Computed values

## C8H10Cl2O2Ru [P-1]
HSE06 results
computed least direct gap: 3.59 eV
computed band gap with spin-orbit coupling: 3.58 eV

## Mg2VO4 [I41/amd, tetragonal]
GW (G₀W₀@HSE06) results
computed least direct gap: 3.40 eV
computed band gap with spin-orbit coupling: 3.42 eV
distance between the two spins' valence tops: 2.80 eV
distance between the two spins' conduction bottoms: 0.68 eV
quasiparticle weight at valence top: 0.77
quasiparticle weight at conduction bottom: 0.76

## Cs2PbF8 [C2/m, monoclinic]
HSE06 results
computed least direct gap: 5.17 eV
computed band gap with spin-orbit coupling: 5.12 eV
computed least direct gap with spin-orbit coupling: 5.12 eV

## RuIn3 [P42/mnm, tetragonal], r2SCAN-optimized structure
LAK results
computed least direct gap: 0.95 eV

## cubic ZnO2
GW (G₀W₀@r2SCAN) results
computed least direct gap: 5.28 eV
quasiparticle weight at valence top: 0.78
quasiparticle weight at conduction bottom: 0.81
computed band gap with spin-orbit coupling: 5.11 eV
computed least direct gap with spin-orbit coupling: 5.28 eV
experimental value: ZnO2 (Pa-3): band gap = 4.6 eV (nanostructure, optical absorption)

## CaYO(BO3) [Pnma, orthorhombic]
HSE06 results
computed least direct gap: 6.07 eV

## Ag2CuZnF6 [P21/c, monoclinic]
HSE06 results
computed least direct gap: 3.69 eV

## CsZn5Cl11 [C2/m, monoclinic]
HSE06 results
computed least direct gap: 5.40 eV
computed band gap with spin-orbit coupling: 5.30 eV

## Na2CeO3 [C2/c, monoclinic]
HSE06 results
computed least direct gap: 4.47 eV
density: 4.55 g/cm³
energy above competing phases: -81 meV/atom

## Ga2Sn2O7(N2O) [P21, monoclinic]
r2SCAN+rVV10 results
computed least direct gap: 2.49 eV

## MnBr2Cl [Pnna, orthorhombic]
HSE06 results
computed least direct gap: 0.33 eV

## CeI2Br6 [C2/c, monoclinic]
r2SCAN+rVV10 results
computed least direct gap: 0.26 eV
computed band gap with spin-orbit coupling: 0.09 eV

## Cs3BiF6 [P21/c]
HSE06 results
computed least direct gap: 6.37 eV
computed band gap with spin-orbit coupling: 5.40 eV
computed least direct gap with spin-orbit coupling: 5.40 eV

## K2LiRhBr6 [P-3m1, trigonal]
HSE06 results
computed least direct gap: 2.90 eV
computed band gap with spin-orbit coupling: 2.80 eV

## AuF2 [Immm, orthorhombic]
HSE06 results
computed least direct gap: 2.81 eV

## Rb3K2AuSb2 [R-3m, rhombohedral]
HSE06 results
computed least direct gap: 1.85 eV
computed band gap with spin-orbit coupling: 1.39 eV
computed least direct gap with spin-orbit coupling: 1.69 eV